When CaLa2Sn [P4/mmm] is calculated with r2SCAN meta-GGA, the density is 5.64 g/cm³, the energy above competing phases is 73 meV/atom, the cohesive energy is 3.79 eV/atom and the states at Fermi level is 1.01 per eV per atom.

We ran r2SCAN meta-GGA on HgSnF6 [R-3, rhombohedral] and found that its density is 5.91 g/cm³, its energy above competing phases is -32 meV/atom and its cohesive energy is 3.42 eV/atom.

When GeNCl [Pca21, orthorhombic] is calculated with r2SCAN+D4, the density is 3.43 g/cm³ and the energy above competing phases is -6 meV/atom.

When TbScTa2O8 [P2, monoclinic] is calculated with r2SCAN meta-GGA, the density is 7.90 g/cm³.

We ran r2SCAN+U on Bi2FeO2F4 [P21/c, monoclinic] and found that its density is 7.87 g/cm³ and its energy above competing phases is 9 meV/atom.

We ran r2SCAN meta-GGA on Lu2In2Hf3O12 [P-1, triclinic] and found that its density is 9.14 g/cm³, its energy above competing phases is 33 meV/atom and its cohesive energy is 6.79 eV/atom.

We ran r2SCAN+U on PbFeF7 [C2/c, monoclinic] and found that its density is 5.40 g/cm³.

When LuPt3 (Pm-3m) is measured, a = 4.027 Å (X-ray powder diffraction). When L12 LuPt3 [Pm-3m, cubic] is calculated with DFT (PBEsol), the density is 19.36 g/cm³, the mean distance to the nearest neighbour is 2.846 Å, the lattice constant a is 4.025 Å and the mean distance from the Lu site to its 12 nearest neighbours is 2.846 Å.

We ran r2SCAN meta-GGA on Cu2(AsO4)Cl [P21/m] and found that its density is 4.45 g/cm³, its energy above competing phases is 33 meV/atom and its cohesive energy is 3.90 eV/atom.

We ran r2SCAN meta-GGA on LuTe [P-6m2, hexagonal] and found that its density is 9.09 g/cm³, its cohesive energy is 4.60 eV/atom and its states at Fermi level is 0.382 per eV per atom.

We ran vdW-DF3-opt2 on LaSiI [P-3m1, trigonal] and found that its density is 5.43 g/cm³ and its states at Fermi level is 0.33 per eV per atom.

We ran r2SCAN+U on NaCaCrF6 [P6322, hexagonal] and found that its density is 3.13 g/cm³ and its energy above competing phases is 21 meV/atom.

We ran r2SCAN+rVV10 on ordered CsI2.5Br0.5 [P21/m, monoclinic] and found that its density is 4.58 g/cm³, its energy above competing phases is 0 meV/atom and its cohesive energy is 2.30 eV/atom.

We ran r2SCAN meta-GGA on Li2SrSn [Fm-3m, cubic] and found that its density is 3.97 g/cm³, its energy above competing phases is -30 meV/atom, its cohesive energy is 2.60 eV/atom and its states at Fermi level is 0.04 per eV per atom.

In the lab, LaF3 (P-3c1) shows a density of 5.936 g/cm³. When LaF3 [P63/mmc, hexagonal] is calculated with DFT (PBEsol), the density is 6.05 g/cm³.

We ran r2SCAN meta-GGA on BaIr3Sn4 [P4/mmm, tetragonal] and found that its density is 10.93 g/cm³, its energy above competing phases is 76 meV/atom, its cohesive energy is 4.92 eV/atom and its states at Fermi level is 0.61 per eV per atom.

When K4P3H7 [R3, rhombohedral] is calculated with r2SCAN meta-GGA, the density is 1.36 g/cm³, the energy above competing phases is 33 meV/atom and the cohesive energy is 2.45 eV/atom.

When NiCrF5 [C2/c, monoclinic] is calculated with r2SCAN+U, the density is 3.99 g/cm³ and the energy above competing phases is 84 meV/atom.

As measured, Cu3VS4 (P-43m) has a density of 3.86 g/cm³ (sulvanite). We ran r2SCAN+rVV10 on sulvanite Cu3VS4 [P-43m, cubic] and found that its density is 4.04 g/cm³, its energy above competing phases is -98 meV/atom and its cohesive energy is 4.40 eV/atom.

We ran r2SCAN meta-GGA on SrAu5 [P6/mmm, hexagonal] and found that its density is 13.92 g/cm³ and its states at Fermi level is 0.33 per eV per atom.

We ran r2SCAN meta-GGA on Cs2MgI2Br2 [I4/mmm, tetragonal] and found that its density is 4.10 g/cm³, its energy above competing phases is 10 meV/atom and its cohesive energy is 2.94 eV/atom.

When RhVO4 [P-421m, tetragonal] is calculated with r2SCAN meta-GGA, the density is 5.99 g/cm³, the energy above competing phases is -25 meV/atom and the cohesive energy is 5.42 eV/atom.

When Li2AuZn [F-43m, cubic] is calculated with r2SCAN meta-GGA, the density is 7.85 g/cm³, the cohesive energy is 2.45 eV/atom and the states at Fermi level is 0.31 per eV per atom.

We ran r2SCAN meta-GGA on KMgAsO3 [P213, cubic] and found that its density is 3.43 g/cm³, its energy above competing phases is 137 meV/atom and its cohesive energy is 4.29 eV/atom.